First-principles data

r2SCAN meta-GGA predicts that ZrCu (Pnma) has a mean Zr Bader volume of 16.3 Å³ and a mean Cu Bader volume of 18.5 Å³.

r2SCAN+U+rVV10 predicts that K4Ti4OI12 (Cm) has a CBM effective mass of 38.00 m0.

HSE06 hybrid DFT predicts that wurtzite boron arsenide (biaxial ε∥ = +1%, (10-10) plane) has a theoretical minimum vertical band gap of 2.925 eV. Experimentally, unstrained BAs (F-43m) has a smallest direct gap of 4.12 eV (298 K, ellipsometry).

r2SCAN meta-GGA gives the CsZnGaTe3 (001) surface (C2/c) a surface IP of 4.35 eV.

r2SCAN+U+rVV10 gives C4H6Mn2O6 (P2_1/c) a mean Mn Bader volume of 10.2 Å³, a mean H Bader volume of 5.9 Å³, a mean C Bader volume of 6.5 Å³ and a mean O Bader volume of 14.8 Å³.

HSE06 hybrid DFT predicts that As on Ga's site in amorphous Ga2O3 (remark: this method missed its lab check; a learned potential made the glass) has a SD of vertical charge transition level from E_VBM across defect sites (q: +1 → +2) of 0.32 eV, a SD of vertical charge transition level from E_VBM across defect sites (q: +1 → 0) of 0.22 eV, a SD of vertical charge transition level from E_VBM across defect sites (q: 0 → +1) of 0.20 eV and a SD of vertical charge transition level from E_VBM across defect sites (q: -1 → 0) of 0.34 eV.

r2SCAN+rVV10 predicts that the B1 lead telluride (111) surface (half a layer of Pb termination above Te, from the bulk band edges) has an E_vac − E_CBM of 3.25 eV. Experimentally, PbTe (Fm-3m) has a surface electron affinity of 4.6 eV (photoemission).

r2SCAN meta-GGA predicts that Ba5Ru2O9Cl2 (P63/mmc) has a vibrational contribution to the free energy at 50 K of 47 meV per atom, a vibrational contribution to the free energy at 100 K of 44 meV per atom, a vibrational contribution to the free energy at 200 K of 27 meV per atom, a vibrational contribution to the free energy at 298 K of 2 meV per atom, a vibrational contribution to the free energy at 600 K of -117 meV per atom and a vibrational contribution to the free energy at 1000 K of -330 meV per atom.

r2SCAN meta-GGA gives CrZn2Ga (P4/mmm) an atomic volume of 14.3 Å3/atom.

r2SCAN+rVV10 shifted to the HSE06 gap gives PbNpO2(TeO3)2 (C2/m) an index of refraction at 49° to the a-axis for a wavelength of 589 nm of 2.08, a refractive index n along [010] at λ = 589 nm of 2.15 and a refractive index (589 nm, 28° from c) of 2.23.

HSE06 hybrid DFT predicts that the (10-10) surface of CrIr5 (P-62m) (8.1 Å film) (remark: doubtful: it includes the strain energy of another functional's geometry) has a surface energy per unit area of 2.65 J/m².

r2SCAN meta-GGA predicts that the SrIrIn5 (101) surface (P4/mmm) (Sr termination above In and, on the other side, In termination above In and IrIn) has an average surface energy of the two slab faces of 0.84 J/m² and a mean direction-averaged surface stress (tensile positive) of 1.2 N/m.

HSE06 hybrid DFT gives NaBi4Mg2O4F9 (Cc) an enthalpy of formation of -2.45 eV per atom.

r2SCAN meta-GGA gives Ca2GaSi3 (Imm2) a 4s orbital population per Ga atom (occupied states) of 1.1, a mean energy of the filled gallium 4s states measured from the Fermi level of -7.66 eV, a 4p orbital population per Ga atom (occupied states) of 2.7, a mean energy of the filled gallium 4p states measured from the Fermi level of -3.30 eV, a 3p orbital population per Si atom (occupied states) of 3.3 and a mean energy of the filled silicon 3p states measured from the Fermi level of -3.45 eV.

r2SCAN meta-GGA gives the (10-10) surface of Ti2P (P-62m) a surface energy per unit area of 1.94 J/m².

r2SCAN+rVV10 with HSE06 band edges gives a hexagonal BN(0001)/BaMg2Sb2(0001) stack a valence band lineup (BN measured from BaMg2Sb2) of -3.01 eV and a conduction band lineup (BN measured from BaMg2Sb2) of 1.34 eV.

DFT-LDA gives TiMo3Se6Te2 (Imm2) (P = 8 GPa) a density of states N(E) averaged over approximately EF ± 0.4 eV of 0.398 states/eV per atom.

r2SCAN meta-GGA gives MgNiIr2 (C2/m) a C_abs/V of a small sphere in water (400–700 nm) of 14 μm²/μm³ and a C_abs/V of a small sphere in water (700–1350 nm) of 3.6 μm²/μm³.

r2SCAN meta-GGA predicts that TiTa3Mo2 (P4/mmm) has an EFG tensor eigenvalue Vzz for Ti of -0.42 ×10²¹ V/m², an EFG asymmetry parameter η at the Ti site of 0.00, an absolute value of the nuclear quadrupole coupling constant of titanium of 2.49 MHz and a frequency of the uppermost Ti NQR line of 0.534 MHz.

r2SCAN meta-GGA predicts that spinel MnSc2S4 has a magnetization M of 0.00 μ_B/atom.

r2SCAN+rVV10 with HSE06 band edges gives CaS(100) contacted by NbRh3(100) (remark: this method failed a lab check: a barrier's change between two metals on one substrate) a φBn of 1.10 eV and a φBp of 2.30 eV.

r2SCAN+rVV10 gives KAg3Po2 (C2/m) a mean Bader effective charge QB of K of 0.79 e, a mean Bader effective charge QB of Ag of 0.07 e and a mean Bader effective charge QB of Po of -0.50 e.

GFN1-xTB (tight binding) predicts that In2Ga2P3As (Pm) has an atomic volume of 24.2 Å3/atom.

r2SCAN meta-GGA predicts that Nb5Si3 (pentaniobium trisilicide) (I4/mcm) has a shear modulus G of 135 GPa and a Young's modulus of 332 GPa. Experimentally, it has a Young's modulus of 330 GPa.